First-principles data

| formula | space group | theory | volume per atom [Å³/atom] | measured |
|---|---|---|---|---|
| Al5RhY | P4/mmm | PBEsol | 17.7 | - |
| W4Zn3MgO16 | P2 | r²SCAN | 10.9 | - |
| Rh3Ti5 | Im-3m | r²SCAN | 14.9 | - |
| K4YNp3O12 | C2/m | r²SCAN+U | 15.6 | - |
| In2Hf2N | P6_3/mmc | r²SCAN | 18.7 | - |
| Ba2SiO4 (dibarium silicate) | P2_13 | r²SCAN0 | 18.9 | Ba2SiO4 (Pnma): volume 15.84 Å³/atom (diffraction) |
| Ni5Mn | P2/m | PBEsol | 10.6 | - |
| Mo4AlNiCs2O16 | P-1 | r²SCAN+U | 17.5 | - |
| sulvanite-type NbCu3Te4 | - | r²SCAN+rVV10 | 25.8 | - |
| MnTlBr2F | P4/mmm | r²SCAN+U+rVV10 | 24.1 | - |
| Pt4Fe3Ta2 | C2/m | r²SCAN | 14.7 | - |
| SiO2 | I-42d | HISS | 15.5 | SiO2 (P3121): volume 12.62 Å³/atom (diffraction) |
| Au4Pd4Ba3 | I-43m | r²SCAN | 25.2 | - |
| millerite (nickel sulphide) | R3m | PBEsol | 13.2 | volume 13.96 Å³/atom (diffraction) |
| Lu3Al2 | P42/mnm | r²SCAN | 23.7 | - |
| NbNiPd | Pmmn | PBEsol | 14.0 | - |